At the PBEsol, harmonic level, SrTa2O3(BO3)2 (R32, No. 155) shows a vibrational entropy at 298 K (PBEsol) of 252 J/(mol K) and a constant-volume heat capacity at 298 K (PBEsol, harmonic approximation) of 237 J/(mol K). According to PBEsol, harmonic, SrPrCrO4 (I4mm) has a vibrational entropy at 298 K (PBEsol) of 154.7 J/(mol K), a lowest phonon frequency at cell-doubling q-points (PBEsol, negative if imaginary) of 54 cm⁻¹, a highest Γ-point phonon frequency without LO-TO splitting (PBEsol) of 651 cm⁻¹, an average phonon frequency (PBEsol) of 310 cm⁻¹, a PBEsol zero-point energy of 57.6 meV atom⁻¹ and a ratio of upper to lower edge frequency of the lowest phonon band gap (PBEsol, 1 if no gap) of 1.09. At the PBEsol, harmonic level, KAgBi2S4 (R-3m, No. 166) shows a vibrational entropy at 298 K (PBEsol) of 319.2 J/(mol K), a lowest phonon frequency at cell-doubling q-points (PBEsol, negative if imaginary) of 17 cm⁻¹, a highest Γ-point phonon frequency without LO-TO splitting (PBEsol) of 256 cm⁻¹, an average phonon frequency (PBEsol) of 134 cm⁻¹, a PBEsol zero-point energy of 24.9 meV atom⁻¹ and a ratio of upper to lower edge frequency of the lowest phonon band gap (PBEsol, 1 if no gap) of 1. According to PBEsol, harmonic, TmPtGa (Pnma, No. 62) has a vibrational entropy at 298 K (PBEsol) of 123.9 J/(mol K), a lowest phonon frequency at cell-doubling q-points (PBEsol, negative if imaginary) of 29 cm⁻¹, a highest Γ-point phonon frequency without LO-TO splitting (PBEsol) of 209 cm⁻¹, an average phonon frequency (PBEsol) of 121 cm⁻¹, a PBEsol zero-point energy of 22.4 meV atom⁻¹ and a ratio of upper to lower edge frequency of the lowest phonon band gap (PBEsol, 1 if no gap) of 1.12. At the PBEsol, harmonic level, Ni2InSbO6 (R3, No. 146) shows a vibrational entropy at 298 K (PBEsol) of 190 J/(mol K), a lowest phonon frequency at cell-doubling q-points (PBEsol, negative if imaginary) of 93 cm⁻¹, a highest Γ-point phonon frequency without LO-TO splitting (PBEsol) of 622 cm⁻¹, an average phonon frequency (PBEsol) of 339 cm⁻¹, a PBEsol zero-point energy of 63.1 meV atom⁻¹ and a ratio of upper to lower edge frequency of the lowest phonon band gap (PBEsol, 1 if no gap) of 1.02. Experiment gives Ni2InSbO6 (R3) a highest zone-centre phonon of 702 cm⁻¹ (single crystal, 300 K, polarized Raman scattering). At the PBEsol, harmonic level, K2LiVF6 (Fm-3m, No. 225) shows a vibrational entropy at 298 K (PBEsol) of 271 J/(mol K), a lowest phonon frequency at cell-doubling q-points (PBEsol, negative if imaginary) of 73 cm⁻¹, a highest Γ-point phonon frequency without LO-TO splitting (PBEsol) of 536 cm⁻¹, an average phonon frequency (PBEsol) of 237 cm⁻¹, a PBEsol zero-point energy of 44.0 meV atom⁻¹ and a ratio of upper to lower edge frequency of the lowest phonon band gap (PBEsol, 1 if no gap) of 1.08. At the PBEsol, harmonic level, PrRuGe (P4/nmm, No. 129) shows a vibrational entropy at 298 K (PBEsol) of 108.6 J/(mol K), a lowest phonon frequency at cell-doubling q-points (PBEsol, negative if imaginary) of 31 cm⁻¹, a highest Γ-point phonon frequency without LO-TO splitting (PBEsol) of 257 cm⁻¹, an average phonon frequency (PBEsol) of 150 cm⁻¹, a PBEsol zero-point energy of 28.0 meV atom⁻¹ and a ratio of upper to lower edge frequency of the lowest phonon band gap (PBEsol, 1 if no gap) of 1.08.